DFT results

4H-AlN, S_N center, Wyck. 2a, frac. coords. 0 0 0.31, most defect-favoring growth limit; r2SCAN with HSE06 band edges (remark: further charges may be stable); formation energy with Fermi level at valence band top (charge +1): -1.76 eV
AcK₂Se₄Y in P2/m; r2SCAN; r2SCAN gap without the coupling: 2.50 eV
C₂Mn₄SiZn in P-6m2; r2SCAN; elastic constant (C11): 291 GPa; elastic constant (C12): 109 GPa; elastic constant (C13): 101 GPa; elastic constant (C33): 314 GPa; elastic constant (C44): 75.2 GPa
O₃W in R3; r2SCAN+U; volume: 17.0 Å³ per atom [experimental value: O3W (P21/c): volume 13.24 Å³/atom (diffraction)]
OTi₃Zn in P4/mbm; PBEsol; shear modulus: 53 GPa; Young's modulus: 144 GPa
InAlN2 in R-3m, at 10 GPa; SevenNet-0 (machine-learned potential); volume: 10.1 Å³ per atom
BaLa₂Mn₂O₇ in I4/mmm; r2SCAN+U; shear modulus: 75.8 GPa; Young's modulus: 195 GPa; Poisson ratio: 0.29; density: 6.57 g/cm³; hydrostatic bulk modulus: 154 GPa; universal anisotropy index: 0.17
SeS in C2; r2SCAN + spin-orbit coupling; undoped Seebeck coefficient (900 K): -276 μV/K
CuRhZr₄ in P4/mmm; r2SCAN; electrons outside the atoms per formula unit: 0.36
MgSc2Te4 in C2/m; r2SCAN+rVV10; volume: 28.7 Å³ per atom
AuCu₆Pd₅ in Immm; r2SCAN; resistivity times mean free path along worst axis: 13.4 ×10⁻¹⁶ Ω m²
DyGaZn in P6₃/mmc; r2SCAN; bulk modulus: 82 GPa